Calculated properties

La<sub>2</sub>Au<sub>4</sub>ZnSn intermetallic (space group P-3m1, trigonal); HSE06; calculated energy gap: 0.0 eV
LiPu<sub>4</sub>Tl<sub>5</sub> intermetallic (space group P4/mmm, tetragonal); r2SCAN; minimum Li–Tl interatomic distance: 2.94 angstrom; minimum Pu–Tl interatomic distance: 3.36 angstrom
Mo<sub>2</sub>GaC MAX phase (space group P6<sub>3</sub>/mmc, hexagonal); r2SCAN; CIE L*: 73; color coordinate a*: 12; CIE b*: 0.00; C* (CIELAB color): 12
barium plutonium oxide Ba<sub>4</sub>Pu<sub>3</sub>O<sub>10</sub> (space group I4/mmm, tetragonal); r2SCAN; atomic volume: 18 Å^3/atom
YSi (space group Cmcm); r2SCAN; Y 4d orbital occupancy per atom: 2.2; occupied Y 4d band center relative to the Fermi level: -2.09 eV; Si 3p orbital occupancy per atom: 3.0; occupied Si 3p band center relative to the Fermi level: -2.96 eV
BaFeSn<sub>3</sub> intermetallic (space group I4mm, tetragonal); r2SCAN; unsigned on-site spin magnetic moment (Fe, w/ SOC): 2.56 μB
magnesium mercury cadmium selenide MgHg<sub>2</sub>Cd<sub>2</sub>Se<sub>5</sub> (space group I-4m2, tetragonal), neutral cadmium vacancy defect, μ_Cd at the Cd-rich limit; r2SCAN+rVV10; change in total magnetic moment: 0.0 μB
Sr<sub>2</sub>IrPt<sub>3</sub>In<sub>4</sub> intermetallic (space group P-4m2, tetragonal); r2SCAN; density of states within about 0.2 eV of the Fermi energy: 0.410 states/eV per atom; G<sub>VRH</sub>: 18.46 GPa; polycrystalline Young's modulus (Hill): 51.92 GPa; C11: 117.1 GPa; C12: 63.58 GPa; C13: 88.43 GPa
titanium tantalum carbide Ti<sub>7</sub>TaC<sub>8</sub> (space group Fm-3m, cubic), (100)-oriented surface, outermost layer Ti<sub>3</sub>TaC<sub>4</sub>, subsurface Ti<sub>4</sub>C<sub>4</sub> and, on the other side, outermost layer Ti<sub>4</sub>C<sub>4</sub>, subsurface Ti<sub>3</sub>TaC<sub>4</sub>; r2SCAN; avg. surface energy γ<sub>s</sub>: 1.75 J m⁻²; tensile surface stress averaged over both faces and all in-plane directions: 3.7 N/m
monoclinic GdTaO<sub>4</sub>(010) with a cubic CaF<sub>2</sub>(110) overlayer, fit 2; r2SCAN+rVV10; interfacial work of separation: 0.808 J m⁻²; minimum interfacial distance: 2.18 angstrom; interfacial dipole: -1.43 eV
Li<sub>2</sub>Pt(OH)<sub>6</sub> (space group P-3, trigonal); HSE06; calculated minimum vertical gap between the valence and conduction bands: 4.56 eV; calculated E<sub>g</sub>^SOC: 4.52 eV; calculated smallest direct gap including spin–orbit coupling (SOC): 4.56 eV
KEuCuH4 (space group P21/m); r2SCAN; energy offset ΔE to the next same-spin valence band: 0.00 eV; energy separation between the spin-up and spin-down valence-band maxima: 1.78 eV
sodium lead indium chloride NaPbInCl<sub>4</sub> (space group P2<sub>1</sub>/m, monoclinic); r2SCAN+rVV10; energy above hull (E<sub>hull</sub>): 120 meV/atom; cohesive energy E<sub>c</sub>: 3.14 eV per atom; calculated density: 4.03 g/cm3; formation energy with SOC: -1.362 eV per atom
SnTe (space group Pnma); optB86b-vdW; atomic volume: 32 Å^3/atom [observed: SnTe (Fm-3m): volume = 31.55 Å³/atom (diffraction)]
niobium cobalt boride NbCo<sub>2</sub>B (space group P2<sub>1</sub>/c, monoclinic); r2SCAN; elastic tensor component C<sub>44</sub>: 174 GPa; elastic tensor component C<sub>55</sub>: 164 GPa; elastic tensor component C<sub>66</sub>: 129 GPa; elastic tensor component C<sub>15</sub>: 3.3 GPa; elastic tensor component C<sub>25</sub>: -25.0 GPa; elastic tensor component C<sub>35</sub>: 14.6 GPa
strontium aluminum oxide Sr<sub>3</sub>Al<sub>2</sub>O<sub>6</sub> (space group I4/mmm, tetragonal), (100) in-plane biaxial strain of -2.4%; r2SCAN; lattice constant c: 19.73 angstrom; calculated density: 4.939 g/cm3; nearest-neighbor distance averaged over all atoms: 2.014 angstrom; minimum distance from Al to its nearest neighbors: 1.779 angstrom; distance from aluminum to the furthest atom in its first coordination sphere: 1.946 angstrom; ε<sub>zz</sub> (z normal to the (100) plane): 2.444 %
In<sub>2</sub>Al<sub>4</sub>P<sub>3</sub>Sb<sub>3</sub> (space group P3m1, trigonal); B1WC; calculated lowest direct bandgap: 0.408 eV
Nb3Pt4Al2 (space group C2/m); r2SCAN; atomic volume: 16 Å^3/atom
Cr3Si-type Nb<sub>3</sub>Si; r2SCAN; net magnetic moment μ: 0.0 Bohr magnetons per atom
NdPtGa intermetallic (space group Pnma, orthorhombic); r2SCAN; interband part of Im ε(ω) at a photon energy of 3 eV: 9.4; interband part of Im ε(ω) at a photon energy of 5 eV: 8.3
cesium potassium cobalt fluoride Cs<sub>2</sub>KCoF<sub>6</sub> (space group Immm, orthorhombic), (110)-oriented surface, outermost layer a half-occupied layer of Cs, subsurface F; r2SCAN+U; magnetic moment within the atomic spheres of the uppermost Co atoms: 3.11 μB
V4Mo3Ir (space group P4/mmm); r2SCAN; CIE L*: 82; color coordinate a*: 1; CIE b*: 1; C* (CIELAB color): 2
Hf5Si4 (space group P41212), (100) surface; r2SCAN; surface formation energy: 2.1 J m⁻²
Pd<sub>3</sub>Cd<sub>7</sub> intermetallic (space group Im-3m, cubic); PBEsol; heat of formation: -0.2 eV per atom